bcc Ar [Im-3m, No. 229] was studied in HSE06+BSE, where its binding energy of the lowest Q = 0 exciton equals 2.505 eV, its E_opt (first bright exciton) equals 7.674 eV and its refractive index at 589 nm including excitonic effects equals 1.393. Experiment gives Ar (solid, Fm-3m) an exciton binding energy of 2.1 eV (Frenkel exciton, gap minus lowest exciton energy) and a refractive index of 1.29 (at 488 nm, 60 K).

Within HSE06+BSE, orthorhombic ScTaO4 [P21212, No. 18] is found to have a binding energy of the lowest Q = 0 exciton of 0.449 eV and a refractive index at 589 nm including excitonic effects of 2.313.

Within HSE06+BSE, rhombohedral SrB2SiO6 [R-3, No. 148] (in the unit cell of CaB2SiO6) is found to have a binding energy of the lowest Q = 0 exciton of 1.419 eV, an E_opt (first bright exciton) of 6.953 eV and a refractive index at 589 nm including excitonic effects of 1.789.

Within HSE06+BSE, orthorhombic LaTaO4 (under uniaxial strain of +2% in the [010] direction) (remark: doubtful) is found to have a binding energy of the lowest Q = 0 exciton of 0.434 eV and a refractive index at 589 nm including excitonic effects of 2.238.

AlPO4 [P21] was studied in HSE06+BSE, where its binding energy of the lowest Q = 0 exciton equals 1.496 eV and its refractive index at 589 nm including excitonic effects equals 1.524. In experiments on AlPO4 (berlinite), the refractive index is 1.529 (at 589 nm, single tabulated index).

Within HSE06+BSE, rhombohedral NaGeCl3 [R3c, No. 161] is found to have a binding energy of the lowest Q = 0 exciton of 1.095 eV, an E_opt (first bright exciton) of 3.724 eV and a refractive index at 589 nm including excitonic effects of 1.941.

rhombohedral As2O3 [R3m, No. 160] (under uniaxial strain of -3% in the [1-100] direction, other dimensions fixed) was studied in HSE06+BSE, where its binding energy of the lowest Q = 0 exciton equals 0.913 eV, its E_opt (first bright exciton) equals 4.090 eV and its refractive index at 589 nm including excitonic effects equals 2.008. In experiments on unstrained As2O3 (Fd-3m), the refractive index is 1.748 (powder, at 589 nm, grain immersion).

Within HSE06+BSE, Rb3NbO4 [I-42m] is found to have a binding energy of the lowest Q = 0 exciton of 1.095 eV and a refractive index at 589 nm including excitonic effects of 1.690.

hexagonal Bi2Si3O9 [P63/m, No. 176] was studied in G0W0+BSE, where its binding energy of the lowest Q = 0 exciton equals 0.619 eV and its refractive index at 589 nm including excitonic effects equals 1.878.

monoclinic Cs2Cd2BrCl5 [Cm, No. 8] was studied in G0W0+BSE, where its binding energy of the lowest Q = 0 exciton equals 0.815 eV, its E_opt (first bright exciton) equals 4.895 eV and its refractive index at 589 nm including excitonic effects equals 1.799.

Within HSE06+BSE, monoclinic ordered Sr0.5Ca0.5O2 [C2, No. 5] is found to have a binding energy of the lowest Q = 0 exciton of 2.908 eV, an E_opt (first bright exciton) of 4.720 eV and a refractive index at 589 nm including excitonic effects of 1.812.

Within HSE06+BSE, LaYGeMoO8 [I-4] (remark: doubtful) is found to have a binding energy of the lowest Q = 0 exciton of 1.044 eV and a refractive index at 589 nm including excitonic effects of 2.120.

Within HSE06+BSE, orthorhombic CsAuO [Cmcm, No. 63] is found to have a binding energy of the lowest Q = 0 exciton of 0.988 eV.

Within HSE06+BSE, monoclinic CaGeCl4 [C2/m, No. 12] (in the unit cell of CaSnCl4) is found to have a binding energy of the lowest Q = 0 exciton of 0.570 eV, an E_opt (first bright exciton) of 3.497 eV and a refractive index at 589 nm including excitonic effects of 2.162.

orthorhombic ZnHF [Pmn21, No. 31] (in the unit cell of MgHF) was studied in G0W0+BSE, where its binding energy of the lowest Q = 0 exciton equals 0.609 eV, its E_opt (first bright exciton) equals 3.921 eV, its onset of the high-absorption region (α ≥ 10/μm) equals 3.767 eV, its reflectivity at 589 nm equals 13.42 % and its real part of the complex refractive index at 589 nm equals 2.156.

Within HSE06+BSE, C3IN [P21/m] is found to have a binding energy of the lowest Q = 0 exciton of 1.956 eV.

triclinic CH7Al3O [P-1, No. 2] was studied in HSE06+BSE, where its binding energy of the lowest Q = 0 exciton equals 0.945 eV and its E_opt (first bright exciton) equals 2.274 eV.

trigonal BaAg2C2O6 [P-3, No. 147] (in the unit cell of PbAg2C2O6) was studied in HSE06+BSE, where its binding energy of the lowest Q = 0 exciton equals 1.140 eV, its E_opt (first bright exciton) equals 3.686 eV and its refractive index at 589 nm including excitonic effects equals 1.862.

triclinic C6H5FN2 [P-1, No. 2] (under an applied pressure of 4 GPa) was studied in HSE06+BSE, where its binding energy of the lowest Q = 0 exciton equals 1.645 eV, its E_opt (first bright exciton) equals 3.185 eV and its refractive index at 589 nm including excitonic effects equals 1.927.

SrC2-I ((110) biaxial strain, ε_∥ = +2.4%, ε_⊥ = 0) was studied in HSE06+BSE, where its binding energy of the lowest Q = 0 exciton equals 0.769 eV and its refractive index at 589 nm including excitonic effects equals 1.976.

Within HSE06+BSE, rhombohedral La2PbZrO6 [R3, No. 146] (remark: doubtful) is found to have a binding energy of the lowest Q = 0 exciton of 0.538 eV, an E_opt (first bright exciton) of 3.718 eV, an onset of the high-absorption region (α ≥ 10/μm) of 3.624 eV, a reflectivity at 589 nm of 15.30 % and a real part of the complex refractive index at 589 nm of 2.285.

beta-RbCuC2 was studied in HSE06+BSE, where its binding energy of the lowest Q = 0 exciton equals 1.085 eV, its E_opt (first bright exciton) equals 2.371 eV and its onset of the high-absorption region (α ≥ 10/μm) equals 2.192 eV.

monoclinic C3FN [P21/m, No. 11] was studied in HSE06+BSE, where its binding energy of the lowest Q = 0 exciton equals 3.923 eV and its E_opt (first bright exciton) equals 4.468 eV.

Within HSE06+BSE, Rn [Fm-3m] (started as R-3m) is found to have a binding energy of the lowest Q = 0 exciton of 1.127 eV, an E_opt (first bright exciton) of 4.940 eV and a refractive index at 589 nm including excitonic effects of 1.719.